MgAlO(PO$_4$) (C2/m) / DFT (r2SCAN) / volume 11.3 Å³ per atom
WHfC$_2$ (P$\bar{6}$m2) / DFT (r2SCAN) / volume 13.2 Å³ per atom
TiTaC$_2$ (R$\bar{3}$m) / PET-MAD-S 1.6 (machine-learned potential) / volume 10.6 Å³ per atom
P$_8$S$_3$ (R3) / r2SCAN+rVV10 / volume 25.2 Å³ per atom
Si$_4$H$_{11}$Cl$_3$ (P1) / r2SCAN+D4 / volume 16.3 Å³ per atom
Fe2BS (P63/mmc) / DFT (r2SCAN) / volume 11.3 Å³ per atom
LiReMn$_2$H$_6$ (Fm$\bar{3}$m) / r2SCAN+rVV10 / volume 7.9 Å³ per atom
FePO$_4$ (iron phosphate) (C222) / DFT (r2SCAN) / volume 25.1 Å³ per atom [experiment: FePO4 (P3121): volume = 13.66 Å³/atom (293 K, diffraction)]
cristobalite-type BPO4 (I-4), +1.5% biaxial strain in the (001) plane / DFT-PBEsol / volume 10.9 Å³ per atom [experiment: unstrained BPO4 (I-4): volume = 10.38 Å³/atom (diffraction)]
hcp titanium, at a pressure of 3 GPa / RPBE / volume 17.4 Å³ per atom [experiment: Ti (P63/mmc) at ambient pressure: volume = 17.66 Å³/atom (diffraction)]
GaBAsSb (R3m) / DFT (LDA) / volume 19.8 Å³ per atom
Ba$_2$YNiO$_6$ (Fm$\bar{3}$m) / r2SCAN+U / volume 13.8 Å³ per atom
NiRhIr$_8$ (P4/m) / DFT (r2SCAN) / volume 13.8 Å³ per atom
Na$_2$FeBr$_4$ (Cmmm) / r2SCAN+rVV10 / volume 27.1 Å³ per atom
ordered Ga$_{0.5}$Al$_{0.5}$N (P4/mmm), -2.4% isotropic strain within the (001) plane / DFT-PBEsol / volume 8.6 Å³ per atom
SiCl$_4$ (silicon tetrachloride) (I4$_1$/amd) / r2SCAN+rVV10 / volume 29.1 Å³ per atom
YOBr (P4/nmm) / DFT (r2SCAN) / volume 21.1 Å³ per atom
Ca4LaN3 (R-3m) / DFT (r2SCAN) / volume 23.0 Å³ per atom
Na$_{11}$Ni$_5$O$_{16}$ (Cm) / r2SCAN+U / volume 10.2 Å³ per atom
hexagonal ReB2 (P63/mmc) / DFT (r2SCAN) / volume 9.1 Å³ per atom [experiment: volume = 9.08 Å³/atom (diffraction)]
FeBe3 (R-3m) / DFT (r2SCAN) / volume 8.6 Å³ per atom
zinc-blende AlAs (F-43m), +1% uniaxial strain along [111] / GFN1-xTB (tight binding) / volume 21.8 Å³ per atom [experiment: unstrained AlAs (F-43m): volume = 22.67 Å³/atom (diffraction)]
CaMgB4 (P6/mmm) / DFT (r2SCAN) / volume 10.8 Å³ per atom
U2PtSi3 (Pmm2) / DFT (r2SCAN) / volume 19.6 Å³ per atom
ScGa (Pm$\bar{3}$m) / DFT (r2SCAN) / volume 18.6 Å³ per atom [experiment: ScGa (Cmcm): volume = 19.98 Å³/atom (diffraction)]
KSeO$_2$F (potassium fluoroselenite) (Cc) / r2SCANh / volume 17.6 Å³ per atom
InSe (indium monoselenide) (Pnnm) / r2SCAN+rVV10 / volume 26.3 Å³ per atom
Ba2NH (R-3m) / DFT-PBE / volume 24.2 Å³ per atom [experiment: volume = 23.97 Å³/atom (293 K, diffraction)]
SrPdPb (Pnma) / DFT-PBE / volume 26.8 Å³ per atom
zinc-blende ZnSe (F-43m) / rSCAN / volume 22.6 Å³ per atom [experiment: volume = 22.55 Å³/atom (diffraction)]
ceria (CeO$_2$) (Fm$\bar{3}$m), +1% isotropic strain within the (001) plane / SevenNet-0 (machine-learned potential) / volume 13.8 Å³ per atom [experiment: unstrained CeO2 (Fm-3m): volume = 13.20 Å³/atom (diffraction)]
CaIn$_2$ (P6$_3$/mmc) / DFT-PBE / volume 27.7 Å³ per atom